Calculated properties

[r2SCAN+rVV10] Br2 O3 Po1 Zn2 (Pccn): calculated Eg = 3.51 eV
[PBEsol] antifluorite K2S: calculated Eg = 2.34 eV
[PBE] Co1 Ru1 Si2 (P4/mmm), at 12 gigapascals: calculated Eg = 0.00 eV
[r2SCAN] Mg4 N1 O4 Sc1 (I4/mmm): calculated Eg = 1.31 eV
[HSE06@PBE] alpha-cristobalite SiO2 (P41212), at 1.5 gigapascals: calculated Eg = 7.59 eV; vs experimental value: SiO2 (phase not stated) at ambient pressure: band gap 9.0 eV (indirect)
[r2SCAN] Ga1 Li1 (Pm-3m): calculated Eg = 0.00 eV
[HSE06@PBE] KYS2 (R-3m), +1.5% biaxial strain in the (0001) plane, other dimensions held: calculated Eg = 3.47 eV; vs experimental value: KYS2 (R-3m): band gap 4.01 eV (doped, band edge in photoluminescence excitation)
[GFN1-xTB (tight binding)] c-BP, uniaxial strain ε = -0.75% along [111]: calculated Eg = 2.04 eV; vs experimental value: unstrained BP (F-43m): band gap 2.0 eV (300 K)
[PBE] Mo2GeSi (Fm-3m), on the lattice of Ru2GeSi: calculated Eg = 0.00 eV
[HSE06] YInSe2 (R-3m): calculated Eg = 1.17 eV
[GW (G₀W₀@PBE)] CdI2-type HfSe2: calculated Eg = 1.23 eV; vs experimental value: band gap 1.1 eV
[PBEsol] Al1 B3 N4 (P-43m): calculated Eg = 3.43 eV
[HSE06] Cs3 S5 Sc1 Si1 (C2/m): calculated Eg = 3.40 eV
[DD-RSH-CAM with spin-orbit coupling] Br1 Cl3 Pb2 (Pmn21): calculated Eg = 4.51 eV
[optB86b-vdW] CrB-type CaSi (Cmcm), biaxial ε∥ = -0.8%, (001) plane: calculated Eg = 0.00 eV
[r2SCAN] Au1 Cu2 P1 Se4 (Pmn21): calculated Eg = 0.09 eV